First-principles data

- antifluorite Na2Se (space group Fm-3m): hybrid DFT (HSE06) calculated smallest direct gap 3.018 eV
- RaFe2AsP (space group I4mm): DFT (PBE) largest atomic moment 0.69 μB, magnetisation 0.00 T, size of the spin polarisation at Fermi level 0.0 %, lead of parallel spins over the best other order -4 meV per magnetic atom
- Ga1 Mg1 Zn1 (space group #186): r²SCAN, for the best-conducting or the mean polarisation (remark: above a zero of ε1 at 3.03 eV that is too damped to count) energy of the lowest plasmon for the best-conducting or the mean polarisation 13.06 eV
- Cu1 Hf1 Te3 Tl1 (space group #65): r²SCAN+rVV10 density 7.99 g/cm³, energy above competing phases 28 meV/atom, cohesive energy 4.04 eV/atom, states at Fermi level 0.03 per eV per atom
- Au4 Mg1 Sn5 (space group #8): DFT (r2SCAN) net moment 0.00 μB/atom
- zinc-blende CdTe (space group F-43m): DFT (PBE) calculated smallest direct gap 0.589 eV; vs measured: band gap 1.45 eV (bulk)
- wurtzite AlN, biaxial ε∥ = -1%, (0001) plane: PBE+D4 volume 10.2 Å³/atom; vs measured: unstrained AlN (P63mc): volume 10.43 Å³/atom (diffraction)
- Ag10Te4Br3 (space group Cmcm): DFT (r2SCAN) density 7.19 g/cm³, energy above competing phases -3 meV/atom, cohesive energy 2.69 eV/atom
- C3 Ca1 Ga1 (space group #191): DFT (r2SCAN) density 3.48 g/cm³, energy above competing phases -37 meV/atom, cohesive energy 5.84 eV/atom, states at Fermi level 0.20 per eV per atom
- TiOCl2 (space group C2/m): r²SCAN+rVV10 net moment 0.00 μB/atom
- NiMnRh2O6 (space group R3): r²SCAN+U shear modulus 102 GPa, Young's modulus 263 GPa
- S1 Ta3 (space group #129): DFT (r2SCAN) net moment 0.00 μB/atom
- F6 K2 Sn1 (space group #225): DFT (PBEsol) Poisson's ratio (Hill average) 0.324, longitudinal speed of sound in a polycrystal 2.775 km/s, transverse speed of sound in a polycrystal 1.416 km/s, elastic Debye temperature 184.1 K
- Cu1 F6 Ni1 (space group #155): r²SCAN+U density 4.49 g/cm³, energy above competing phases 22 meV/atom
- Ac2 Cd1 O4 (space group #137): DFT (r2SCAN) net moment 0.00 μB/atom
- C1 Nb1 V1 (space group #156): AM05 (remark: doubtful: it includes the strain energy of another functional's geometry) energy of formation -0.49 eV/atom